First-principles data

* Cs2Hg3S4 [Ibam]: HSE06+D3 formation enthalpy -0.75 eV atom⁻¹
* CuGe2Te4 [P-42m]: r2SCAN+rVV10 imaginary part of the interband dielectric function at 3 eV 11, imaginary part of the interband dielectric function at 5 eV 6.8
* Cd7Al [Fm-3m]: r2SCAN+SOC (remark: doubtful) average DOS within approximately ±0.2 eV of the Fermi level 0.321 states/eV per atom
* Ba2Al6O11 [Pnnm]: r²SCAN elastic constant C44 56.3 GPa, elastic constant C55 78.1 GPa, elastic constant C66 77.5 GPa
* CsMnCl3 [Pm-3m]: r2SCAN+U+rVV10 critical temperature for antiferromagnetic order 84 K, TMF 122 K, θCW -153 K, bandwidth of the spin-wave dispersion 13 meV, maximum magnon velocity 5.6 km s⁻¹ [measured: CsMnCl3 (R-3m): Néel temperature = 67 K; CsMnCl3 (trigonal, R-3m): Curie-Weiss temperature = -145 K]
* Mn3Ni12Cu [P4/mmm]: r2SCAN + SOC magnetization due to electron spin 1.22 T
* Ga3AlO6 [P-1], interstitial Ga, in the growth that favours it most: r2SCAN with HSE06 band edges formation energy at the VBM for charge state +3 -4.97 eV, formation energy at the VBM for charge state +1 2.19 eV, formation energy at the VBM for charge state 0 6.78 eV
* Y2FeAg [P4/mmm]: MVS average DOS within approximately ±0.4 eV of the Fermi level 0.993 states/eV per atom, spin polarisation in the vicinity of the Fermi level -36.14 %, maximum spin magnetic moment on a single atom 2.502 μB
* HfGe2 (hafnium digermanide) [Fddd]: r²SCAN elastic constant C11 239 GPa, elastic constant C12 34.3 GPa, elastic constant C13 90.0 GPa, elastic constant C22 238 GPa, elastic constant C23 40.9 GPa, elastic constant C33 325 GPa
* Mg4Hg11MnSe16 [I-42m]: HSE06 calculated energy band gap 0.85 eV
* Sc4ZrV2Fe8 [I41/a], double counting: fixed, bands: pbesol, kelvin: 600: PBEsol+DMFT at 600 K with a fixed double counting, paramagnetic DMFT spectral gap in the paramagnetic state 0.0 eV, DMFT mass enhancement 1.92, Sommerfeld coefficient γ per formula unit from DMFT 112.8 mJ/(mol K²), max. long-lived local moment mz (DMFT, PM phase) 0.89 μB, largest instantaneous local magnetic moment along one axis from DMFT 2.03 μB
* Li2CeCuCl8 [P-1]: r2SCAN+rVV10 shifted to the HSE06 gap n(0) 1.97, high-frequency dielectric constant ε∞ 3.86, index of refraction at 589 nm 2.12, static electronic birefringence 0.192, refractive-index anisotropy at 589 nm 0.273, lowest photon energy with direct absorption coefficient α_dir ≥ 1 μm⁻¹ 2.55 eV